With r²SCAN+rVV10, we obtain for Cu(BF4)2 [C2/m] an effective mass of holes in the c direction of 13 m₀.
With r²SCAN, we obtain for orthorhombic Sr3MgRh3 [Cmcm] an absorption cross section per unit volume of a small sphere in water from 400 to 700 nm of 19 μm²/μm³ and an absorption cross section per unit volume of a small sphere in water from 700 to 1350 nm of 5.8 μm²/μm³.
With HSE06, we obtain for chromium substituting for yttrium (CrY) in triclinic Ba2YAlSe5 [P-1] a trap level E_t − E_v (-1/0) of 1.46 eV and a trap depth E_c − E_t (-1/0) of 1.07 eV.
Calculations on tetragonal TlCd2AuS4 [I4/m] with r²SCANh yield a theoretical energy gap of 1.25 eV.
With r²SCAN, we obtain for tetragonal ordered In0.5Al0.5P [I-42d] (remark: signs depend on the cell's orientation) a Pockels tensor component r63 of -1.75 pm/V and a Pockels tensor component r41 of -1.64 pm/V.
With r²SCAN+rVV10, we obtain for orthorhombic ZrSnS4 [Pmn2_1] a B/G ratio of 1.74, a v_l of 3.92 km/s, a transverse sound velocity of 2.23 km/s, a mean acoustic wave velocity of 2.48 km/s, a Debye characteristic temperature of 259 K and a minimal lattice thermal conductivity (k_min) of 0.57 W/(m K).
With r²SCAN, we obtain for tetragonal BaSrMg2F8 [I-4] (absolute temperature 300 K) a median mean free path (MFP) of heat-conducting phonons of 4.9 nm, a median group velocity v_g of the heat carriers of 2.2 km/s and a median heat-carrier lifetime of 1.9 ps.
Calculations on orthorhombic TmCoC2 [Amm2] with r²SCAN yield a CIELAB lightness L* of 66, a redness (a*) of 6, a b* coordinate in CIELAB colour space of -4 and a CIE 1976 a,b chroma of 7.
Calculations on cubic Ti3Sn [Pm-3n] with HSE06 (remark: doubtful: it includes the strain energy of another functional's geometry) yield an E_f of -0.27 eV per atom.
Calculations on MgHgSe2 [Cm] with r²SCAN yield a refractive index for light polarized at θ = 31° from z and φ = 0° from x of 2.539, a refractive index for light polarized at θ = 59° from z and φ = 180° from x of 2.558 and an index of refraction for b-polarized light of 2.642.
Calculations on orthorhombic Pd2SnSb [Pmma] with r²SCAN yield a Fermi-level density of states g(E_F) in the presence of SOC of 0.38 per eV per atom.
With an optimally tuned hybrid with spin-orbit coupling, we obtain for tetragonal ordered Ge0.5Si0.5O2 [I-4] a theoretical energy gap of 9.02 eV.
With r²SCAN+rVV10, we obtain for BaCaAuBi [F-43m] an average net Bader charge per Ba atom of 1.23 e, an average net Bader charge per Ca atom of 1.42 e, an average net Bader charge per Au atom of -1.12 e and an average net Bader charge per Bi atom of -1.52 e.
Calculations on a stack of two LuAgP2Se6 monolayers with r²SCAN+rVV10 (remark: this method failed a lab check: work of separation) yield a W_sep of 0.255 J/m².
Calculations on orthorhombic Nd3NiGa10 [Pmmm] with r²SCAN yield a Nd 5d contribution to N(E_F) in states per eV per Nd atom of 0.50, a Ni 3d contribution to N(E_F) in states per eV per Ni atom of 0.20, a Ga 4s contribution to N(E_F) in states per eV per Ga atom of 0.020 and a Ga 4p contribution to N(E_F) in states per eV per Ga atom of 0.14.
With r²SCAN+rVV10, we obtain for R-3m KTbS2(0001) on I4/mmm SrO2(001) an ideal work of separation of 0.22 J/m², a shortest film–substrate distance of 2.60 angstrom and an interface dipole Δ of -0.16 eV.
Calculations on a neutral bromine monovacancy (VBr) in a sheet of ZrSHBr (48-atom cell, μ_i = μ_i(pure element)) with GGA-PBEsol yield an energy of formation of 3.13 eV.
With r²SCAN, we obtain for the (021) face of orthorhombic NiGa16Sn7O40 [Pmm2] (ISPIN = 1) a γ_surf of 0.97 J/m².
Calculations on orthorhombic Ba2Mg2SeS3 [Pmm2] ([001] axis strained by +2%, remaining dimensions unchanged) with GGA-PBEsol (remark: without LO-TO splitting) yield a highest Γ-point phonon frequency of 343 cm^-1.
Calculations on C10H16CdN6NiO2 [C2/c] with r²SCAN+rVV10 shifted to the HSE06 gap yield a direct absorption onset at α = 1 μm⁻¹ of 5.23 eV, a theoretical absorption threshold measured from the band-gap energy of 0.00 eV, a direct absorption onset at α = 10 μm⁻¹ of 5.26 eV, a 589 nm absorption coefficient due to k-conserving transitions of 0.00 per μm and an ideal PCE at 0.5 μm absorber thickness (direct transitions only) of 0.0 %.
With r²SCAN shifted to the HSE06 gap, we obtain for triclinic Li2CuHgCl6 [P1] a direct absorption onset at α = 1 μm⁻¹ of 2.79 eV, a theoretical absorption threshold measured from the band-gap energy of 0.05 eV, a direct absorption onset at α = 10 μm⁻¹ of 3.86 eV, a 589 nm absorption coefficient due to k-conserving transitions of 0.00 per μm and an ideal PCE at 0.5 μm absorber thickness (direct transitions only) of 5.0 %.
With r²SCAN, we obtain for hexagonal Y3Rh9Sn3B2 [P-62m] an intraband plasma frequency of 3.12 eV, a Fermi velocity v_F (rms) of 4.44 ×10⁵ m/s, a product of resistivity and mean free path of 23.5 ×10⁻¹⁶ Ω m², a lowest plasma frequency ω_p of 2.32 eV, a maximum Drude plasma frequency of 4.29 eV and a ρ × λ (best axis) of 12.3 ×10⁻¹⁶ Ω m².
Calculations on orthorhombic EuV2O6(IO3) [Pbcm] with r²SCAN yield a m_e* (DOS) of 15 m₀, an effective density of states for electrons at T = 300 K of 1.5e+21 cm⁻³, an energy distance to the next-lowest conduction band with the same spin orientation of 0.00 eV, a separation between E_c↑ and E_c↓ of 2.34 eV, a hole effective mass m_p* of 6.6 m₀ and a valence-band density-of-states effective mass of 4.4 m₀.
Calculations on the (10-10) surface of Zr4SiC2 [P63/mmc] with r²SCAN yield a γ_surf of 1.95 J/m².
With r²SCAN, we obtain for tetragonal Hf2TaNi [P4/mmm] an energy width ΔE of the hyperbolic window of 0.00 eV and an average interband dielectric loss factor ε″ over the 800–2500 nm band of 53.
Calculations on Heusler Fe2MnSi with vdW-DF-cx yield an atomic volume of 10.6 A^3/atom. When Fe2MnSi (Fm-3m) is measured, the volume is 10.92 Å³/atom (diffraction).
Calculations on Cs2Rb2Br3I [Cmmm] with GGA-PBEsol yield an atomic volume of 45.7 A^3/atom.
With LDA, we obtain for Ba6Bi3O2 [I4/mmm] an E_f of -1.76 eV per atom.
With r²SCAN + SOC, we obtain for electrons in Hg2CdTe3 [Cc] (remark: The undoped crystal's own electrons and holes change the coefficient by 10 μV/K or more up to 10¹⁸ per cm³ at 300 K, up to 10¹⁸ at 600 K and up to 10¹⁹ at 900 K, and the second set's often at heavier doping and lower temperature too. Those values hang on the gap, and on giving electrons and holes the same relaxation time. r2SCAN can close a real gap. HSE06 gives these bands a gap of 0.18 eV) a Seebeck coefficient at 300 K and a carrier concentration of 1e+18 cm⁻³ of -81 μV K⁻¹ and a Seebeck coefficient at 300 K and a carrier concentration of 1e+19 cm⁻³ of -41 μV K⁻¹.
With r²SCAN, we obtain for tetragonal Cu2HgMnS4 [I-42m] an atomic volume of 19.8 A^3/atom.
With r²SCAN, we obtain for tetragonal Ba2CuGa4Ge3 [P-4m2] an average volume of barium atoms by Bader partitioning of 25.9 Å^3, an average volume of copper atoms by Bader partitioning of 18.9 Å^3, an average volume of gallium atoms by Bader partitioning of 19.6 Å^3 and an average volume of germanium atoms by Bader partitioning of 24.2 Å^3.
Calculations on orthorhombic Sr3CaFe4O12 [Amm2] with HSE06 yield a theoretical energy gap of 0.00 eV.